La3Ni8In (No. 160) | r²SCAN | calculated band gap: 0.00 eV
GeP (No. 160), two-dimensional structure, thickness of 2 layers | PBEsol+D3 | calculated band gap: 0.62 eV; vs experiment: bulk GeP (C2/m): band gap = 0.9 eV
Pb5S2I6 (C2/m) | HSE | calculated band gap: 2.56 eV; vs experiment: band gap = 1.73 eV (diffuse reflectance)
Sc3Pd2Pt (No. 123) | r2SCAN+rVV10 | calculated band gap: 0.00 eV
Sc2TaPt3 (Immm) | HSE | calculated band gap: 0.00 eV
AgCu2AsTe4 (No. 121) | TASK | calculated band gap: 0.00 eV
CsScTe2 (P63/mmc) | evGW@r2SCAN | calculated band gap: 2.45 eV
Pb7O4(BO3)Br3 (No. 15) | r2SCANh | calculated band gap: 2.92 eV
alpha-RbN3 (No. 140) | HSE | calculated band gap: 5.54 eV
AcNpHfO6 (No. 163) | r2SCAN+U | calculated band gap: 1.72 eV
FeCo2Ni5 (No. 55) | r²SCAN | calculated band gap: 0.00 eV
C12H38B4N2O6 (No. 2) | r2SCAN+rVV10 | calculated band gap: 5.97 eV
Li2GeO3 (Cc) | r2SCAN0 | calculated band gap: 6.47 eV; vs experiment: Li2GeO3 (phase not stated): optical gap = 6.0 eV (approximate value, photoluminescence)
Pd10ZnCd (P4/mmm) | BEEF-vdW | calculated band gap: 0.00 eV
InGeGaTe3 (No. 42) | HISS | calculated band gap: 0.00 eV
ZnInBrCl2 (No. 11) | HSE | calculated band gap: 3.81 eV
Rb2PtTe2(100) (No. 71), 10.0 Å thin film | HISS+SOC | calculated band gap: 0.00 eV
Ge32PoSe31 (No. 221) | r²SCAN | calculated band gap: 0.00 eV
α-CF4 (No. 15) | DD-r2SCANH | calculated band gap: 17.27 eV
ordered Sr0.25Ca0.75Po (No. 221) | HSEsol | calculated band gap: 2.10 eV
Sc2SnN(10-10) (No. 194), 14.1 Å thin film | HSE | calculated band gap: 0.00 eV
HgMn3O7 (No. 148) | HSE | calculated band gap: 2.92 eV
RbPb2BiCl8 (No. 10) | r2SCAN+rVV10 | calculated band gap: 3.19 eV
LaAlTe2 (Pm) | M11-L | calculated band gap: 1.08 eV
K4ZnSb2 (No. 166), (10-10) in-plane biaxial strain of +2% | r2SCAN+D4 | calculated band gap: 1.25 eV
Li2P2S6 (No. 12) | HSE | calculated band gap: 2.83 eV
MnHf2S4 (No. 12) | HSE | calculated band gap: 0.00 eV
GdYWO6 (No. 19), random substitutional alloy | HSE | calculated band gap: 4.98 eV
C14H14ClNO4 (No. 2) | r2SCAN+rVV10 | calculated band gap: 1.98 eV
Ga4In2As5Sb (No. 156) | SCAN | calculated band gap: 0.00 eV
β-K2SO4-type Tl2SeO4 | MS2 (remark: it relaxed far from the starting structure) | calculated band gap: 3.48 eV
YBi3O6 (No. 206) | r²SCAN | calculated band gap: 2.89 eV